Experimentally, NaInTe2 (I4/mcm) has a volume of 31.53 Å³/atom (diffraction). At the PBE0 level, NaInTe₂ [I4/mcm, No. 140] shows an atomic volume of 31.6 Å³ per atom.
At the r²SCAN+U+rVV10 level, TlCdFe₂Cl₈ [P1, No. 1] shows a total spin moment (SOC included) of 1.00 μB per formula unit.